## Nb28 Si5 V2 (C2/m), spin-unpolarized
r²SCAN results
cell volume per atom: 17.1 Å3/atom

## La12 Ni5 Sn1 (Immm)
r²SCAN results
cell volume per atom: 29.0 Å3/atom

## TlGaSSe (C2/m), -3% uniaxial strain along [100]
r2SCAN+rVV10 results
cell volume per atom: 25.1 Å3/atom

## Al1 C1 Hf1 (P-3)
r²SCAN results
cell volume per atom: 14.2 Å3/atom

## Cs3 F1 I2 (P-3m1)
SevenNet-0 (machine-learned potential) results
remark: doubtful: it relaxed to a cell whose proportions differ from the given one's by over 8%
cell volume per atom: 47.2 Å3/atom

## Br4 K2 Te1 (I4/mmm)
rSCAN results
cell volume per atom: 36.0 Å3/atom

## Ir1 O6 Rh2 (P4_2/mnm)
r²SCAN results
cell volume per atom: 10.4 Å3/atom

## Au1 Ta1 (P4/nmm)
BLYP results
remark: doubtful: it relaxed to a cell whose proportions differ from the given one's by over 8%
cell volume per atom: 18.9 Å3/atom

## natisite-type Li2TiGeO5
revPBE+D3 results
cell volume per atom: 10.8 Å3/atom

## β-RuP4
BLYP results
cell volume per atom: 16.7 Å3/atom
expt.: volume = 15.44 Å³/atom (diffraction)

## Nb2 Pd3 Zn6 Zr1 (Imm2)
HSE06 results
cell volume per atom: 15.5 Å3/atom

## Y2C3 (I-43d)
r²SCAN results
cell volume per atom: 14.0 Å3/atom

## As1 Ge1 Rh1 (P2_1/c)
r2SCAN+rVV10 results
cell volume per atom: 16.7 Å3/atom

## C1 Mo1 N1 Ta1 (P-3m1)
PBEsol results
cell volume per atom: 10.5 Å3/atom

## Ni2Te2BrCl (Pmm2)
r2SCAN+rVV10 results
cell volume per atom: 22.5 Å3/atom

## Mn2 Nb1 Ti1 (P4/mmm)
r²SCAN results
cell volume per atom: 13.7 Å3/atom